First-principles data

Task: estimate the hybrid DFT (HSE06) result for monoclinic ZrBa₃O₅ (Cm).
Answer: ΔEf -3.00 eV per atom

Task: estimate the DFT (r2SCAN) result for hexagonal Ag₂Th (P6/mmm).
Answer: e-ph-limited resistivity at 300 K, minimised over current direction 19.50 μΩ·cm, resistivity anisotropy ρ_max/ρ_min 1.09, Ziman resistivity ρe-ph at T = 77 K (r²SCAN) 4.45 μΩ·cm, phonon-limited (1/ρ)(dρ/dT) at T = 300 K from r2SCAN 0.34 % per K, τ_Drude (300 K, r2SCAN) 14.7 fs and unscreened plasma frequency ωp from the r²SCAN functional 4.02 eV

In experiments on CsAu (Pm-3m), the optical gap is 2.6 eV (optical absorption).
Task: estimate the PBE+D3(BJ) result for cubic cesium auride (CsAu) (Pm3̄m).
Answer: calculated band-gap energy 0.90 eV

Q: What does r2SCAN, from the Fermi surface give for trigonal Cd₂LaBaGe₂ (P3̄m1)?
A: The mean plasma energy ħω_p is 2.24 eV.

Task: estimate the r2SCAN+rVV10 result for orthorhombic MgGeN2 (Pna21) (-3% biaxial strain in the (001) plane, other dimensions held).
Answer: hole conductivity effective mass (directional harmonic mean) 0.695 m_e

When CdP2O6 (orthorhombic, P212121) is measured, the density is 3.88 g/cm³ (X-ray diffraction).
Q: What does DFT (PBE) give for tetragonal cadmium metaphosphate (CdP₂O₆) (I4₁22)?
A: The theoretical density is 1.55 g/cm^3, the formation energy with respect to competing phases is 57 meV per atom and the cohesive energy is 4.84 eV per atom.

Task: estimate the DFT (r2SCAN) result for rhombohedral Mg₂PI (R3̄m).
Answer: ΔEf -0.95 eV per atom

When CO2 (Pa-3) is measured, the volume is 14.82 Å³/atom (150 K, diffraction).
Task: estimate the DFT (r2SCAN) result for carbon dioxide phase V.
Answer: V/N 7.6 Å^3/atom

Q: What does DFT (r2SCAN) give for rhombohedral lithium molybdate (Li₂MoO₄) (R3̄)?
A: The electron self-trapping energy is 0.97 eV, the self-trapped electron level depth is 2.08 eV and the energy level below the CBM of an electron self-trapped on Mo is 2.08 eV.

Experiment gives unstrained NbN (P63/mmc) a volume of 10.55 Å³/atom (diffraction).
Q: What does SevenNet-0 (machine-learned potential) give for delta′-niobium nitride (P6₃/mmc) (+1% (0001) biaxial strain)?
A: The V/N is 11.1 Å^3/atom.

Task: estimate the DFT (PBE) result for cubic ReSc (Pm3̄m).
Answer: ΔEf 0.21 eV per atom

Q: What does r2SCAN+rVV10 give for rhombohedral BiI₃O₉ (R3̄) (remark: without LO-TO splitting)?
A: The highest optical phonon frequency at Γ is 795 cm⁻¹.

Task: estimate the r2SCAN+rVV10 result for monoclinic BeN₃Cl (P2₁/m).
Answer: net magnetic moment μ 0.00 Bohr magnetons per atom

Task: estimate the r2SCAN+rVV10 result for monoclinic PdRaI₄ (P2₁/c).
Answer: theoretical density 6.05 g/cm^3, formation energy with respect to competing phases 53 meV per atom and cohesive energy 3.10 eV per atom

Measurements on SrF2 (Fm-3m) find a Poisson's ratio of 0.29 (cubic, polycrystal, 293 K), a longitudinal speed of sound of 5.248 km/s (fluorite, 295 K, Hill average of single-crystal constants, ultrasonic pulse), a transverse speed of sound of 2.84 km/s (fluorite, polycrystal) and a Debye temperature of 374.7 K (fluorite, 298 K, from elastic constants, Hill average of single-crystal constants, ultrasonic pulse).
Q: What does DFT (PBEsol) give for cubic SrF2 (Fm-3m)?
A: The Poisson's ratio (Hill) is 0.295, the polycrystalline longitudinal sound velocity is 5.221 km s⁻¹, the transverse acoustic velocity vT in polycrystalline form is 2.817 km s⁻¹ and the Debye temperature from elastic wave velocities is 372.2 K.

Experimentally, ZrN (Fm-3m) has a = 4.61 Å (rock salt) and a density of 7.09 g/cm³ (cubic, 298 K).
Q: What does DFT (PBEsol) give for rock-salt ZrN (Fm-3m)?
A: The a-axis length is 4.552 angstrom, the theoretical density is 7.410 g/cm^3, the avg. NN distance rNN is 2.276 angstrom and the average distance from Zr to its 6 nearest neighbors is 2.276 angstrom.

Q: What does r2SCAN+rVV10 give for cubic BiRb₂Cs (Fm3̄m)?
A: The ΔEf is -0.52 eV per atom.

Q: What does DFT (r2SCAN) give for orthorhombic Li₂B₂Se₅ (Cmme)?
A: The calculated band-gap energy is 1.89 eV.

Task: estimate the PBE+D3(BJ) result for a sheet of AuI (P42/ncm) (1 layer).
Answer: cleavage energy Ecl 0.32 J m⁻²

Task: estimate the r2SCAN+rVV10 result for monoclinic Mo₂WO₉ (P2₁/m).
Answer: ΔEf -2.13 eV per atom

Task: estimate the DFT (r2SCAN) result for Ba3Al2O5Cl2 (I4/mmm).
Answer: theoretical density 5.17 g/cm^3, formation energy with respect to competing phases 167 meV per atom and cohesive energy 5.53 eV per atom

Q: What does DFT (PBEsol) give for cubic TiSnBa₂O₆ (Fm3̄m) (at 3 gigapascals)?
A: The polycrystalline shear modulus in the Voigt-Reuss-Hill approximation is 109.5 GPa, the Hill Young's modulus EH is 272.5 GPa, the elastic tensor component C11 is 317.5 GPa, the elastic tensor component C12 is 108.2 GPa and the elastic tensor component C44 is 112.8 GPa.

Task: estimate the DFT (r2SCAN) result for orthorhombic calcium thiosilicate (Ca₂SiS₄) (Ama2).
Answer: theoretical density 2.47 g/cm^3, formation energy with respect to competing phases 38 meV per atom and cohesive energy 4.68 eV per atom

Task: estimate the HSE06 with spin-orbit coupling result for tetragonal Y₄Ge₂C (I4/mmm).
Answer: HSE06 band gap including spin–orbit coupling 0.00 eV